First-principles data

Calculations on ClHoO3Te (Pnma, No. 62) (at 300 kelvin) with r²SCAN yield a cutoff frequency for 50% of the phonon heat transport of 41 cm⁻¹ and a cutoff frequency for 90% of the phonon heat transport of 165 cm⁻¹.
With r²SCAN, we obtain for KSbTeO6 (P312) an E_above_hull of 0.0 meV/atom, an energy of cohesion of 4.02 eV/atom, a theoretical density of 4.48 g/cm³ and a formation energy with SOC of -1.485 eV/atom.
Calculations on S vacancy in Cd4TeSeS2 (I-42m) with DD-RSH-CAM (remark: further charges may be stable) yield an ε(2+/0) − Ev of 1.48 eV and an Ec − ε(2+/0) of 0.55 eV.
With r²SCAN, we obtain for Ba3PtO5 (barium platinum oxide) (P4/mbm, No. 127) a d ln M/d ln V of 0.09 and an inverse volume compressibility of 75.4 GPa.
Calculations on Pnnm Zr2Se(010) on Fm-3m CoSi2(111) with r2SCAN+rVV10 yield an interfacial work of separation of 3.32 J m-2, a shortest interfacial contact distance of 2.52 Å and a contact potential of -1.61 eV.
Calculations on Ba3LaYS6 (R-3c) with r2SCAN+rVV10 yield an elastic shear modulus of 29.7 GPa, a modulus of elasticity of 74.4 GPa, a Poisson's coefficient ν of 0.25, a theoretical density of 4.43 g/cm³, an inverse volume compressibility of 50.0 GPa and an A^U of 0.27.
Calculations on intermetallic MgVRh (I4/mmm, No. 139) with r²SCAN yield a main component Vzz of the EFG tensor at Mg of 0.72 ×10²¹ V/m², an asymmetry parameter of the electric field gradient at Mg of 0.00, a magnitude of the Mg quadrupole coupling constant of 3.44 MHz, a frequency of the uppermost Mg NQR line of 1.03 MHz, a main component Vzz of the EFG tensor at V of 0.48 ×10²¹ V/m² and an asymmetry parameter of the electric field gradient at V of 0.00.
With r²SCAN, we obtain for BaGe7Lu6O24 (P21/m, No. 11) an E_above_hull of 13 meV/atom, an energy of cohesion of 6.02 eV/atom and a theoretical density of 6.59 g/cm³.
With r²SCAN, we obtain for CaTi4N6 (calcium titanium nitride) (C2/m, No. 12) a calculated band gap Eg of 0.57 eV.
Calculations on As2BaHg2O8 (P-1, No. 2) with r²SCAN yield an energy above the convex hull of competing phases of 30 meV/atom.
With r²SCAN, we obtain for Ba4FeMnO12SbW (P42mc, No. 105) an elastic shear modulus of 73 GPa and a modulus of elasticity of 182 GPa.
Calculations on LaCo2GeP (I4mm) with r²SCAN yield a Co local moment of 0.91 μ_B.
With r²SCAN, we obtain for O17Sc4Si5Sr (P21/m, No. 11) a main component Vzz of the EFG tensor at Sr of 6.40 ×10²¹ V/m², an asymmetry parameter of the electric field gradient at Sr of 0.72, a magnitude of the Sr quadrupole coupling constant of 47.2 MHz and a frequency of the uppermost Sr NQR line of 7.52 MHz.
Calculations on TiS2 (titanium sulfide) (I41/amd, No. 141) with HSE06 (remark: doubtful) yield a calculated band gap Eg of 0.26 eV. Measurements on TiS2 (P-3m1) find a band gap of 0.3 eV (give or take 0.1, an indirect gap, at an unstated temperature, by angle-resolved photoemission, on a nearly stoichiometric sample).
With PBEsol, we obtain for Al4As2InP3 (R3m, No. 160) an isotropic aggregate VS of 3.390 km s⁻¹ and a Debye temperature derived from elastic moduli of 399.2 K.
Calculations on intermetallic PtAgCu (I4mm, No. 107) with SOGGA11 yield a calculated band gap Eg of 0.00 eV.
Calculations on nitrogen at the germanium position in orthorhombic Ca2Ge (optimal growth conditions for forming the defect) with r2SCAN with HSE06 band edges yield a formation energy at the VBM for charge state +1 of 0.86 eV, a formation energy at the VBM for charge state 0 of 1.30 eV, a formation energy at the VBM for charge state -1 of 2.18 eV and a formation energy at the VBM for charge state -2 of 3.06 eV.
With r2SCAN+rVV10, we obtain for SnTe (tin telluride) (R3m, No. 160) (at 300 kelvin) (remark: These force constants put the top of the spectrum at 143 cm⁻¹, where frozen waves give 133, so the fit is doubtful) an a-axis lattice thermal conductivity of 2.6 W/(m K), a b-direction phonon thermal conductivity kph of 2.6 W/(m K) and a κL,c of 2.4 W/(m K). Experiment gives SnTe (Fm-3m) a thermal conductivity of 9.1 W/(m K) (300 K).
Calculations on TiNiSi-type PdSbYb with r²SCAN yield a first-neighbor distance r(Pd–Sb) of 2.68 Å and a first-neighbor distance r(Yb–Pd) of 3.15 Å.
Calculations on calcium at the gallium position in non-crystalline Ga40O60 (site-to-site average) with HSE06 (remark: this method missed its lab check; a learned potential made the glass; only 1 of 6 sites gave a value) yield an unrelaxed charge transition level from E_VBM, -1 → 0 in the -1 geometry of 0.16 eV and a vertical charge transition level below the CBM, charge -1 to 0 of 3.63 eV.
Calculations on a selenium interstitial in ordered Cd0.5Zn0.5Se (R3m, No. 160) with r2SCAN+rVV10 with HSE06 band edges yield an ε(+/0) − Ev of 0.23 eV and a donor ionization energy (+/0) of 1.50 eV.
With r²SCAN, we obtain for intermetallic Ti4MnFe (P4/mmm, No. 123) an imaginary part of the dielectric constant due to interband transitions at 0.5 eV of 35, an imaginary part of the dielectric constant due to interband transitions at 0.75 eV of 41, an imaginary part of the dielectric constant due to interband transitions at 1 eV of 31, an imaginary part of the dielectric constant due to interband transitions at 1.25 eV of 33, an imaginary part of the dielectric constant due to interband transitions at 1.5 eV of 31 and an imaginary part of the dielectric constant due to interband transitions at 2 eV of 26.
Calculations on CuSc5Te8 (copper scandium telluride) (F-43m, No. 216) (at 300 kelvin) with r2SCAN+rVV10 yield a κph of 2.6 W/(m K), a lattice contribution to thermal conductivity in the isotopically pure limit of 2.6 W/(m K), a lattice thermal conductivity at a crystallite size of 100 nm of 1.5 W/(m K), a lattice thermal diffusivity of 2.0 mm²/s, a constant-volume volumetric heat capacity ρc_v of 1.31 MJ/(m³ K) and a heat-capacity-weighted phonon–phonon linewidth in per cent of frequency of 2.3.
With rMS-RPBEl, we obtain for Pt substituting for Mn in Sr3MnN3 (Cmcm) (1 in 4) a net spin magnetisation per cell of 0.999 μ_B and a maximum spin magnetic moment on a single atom of 1.405 μ_B.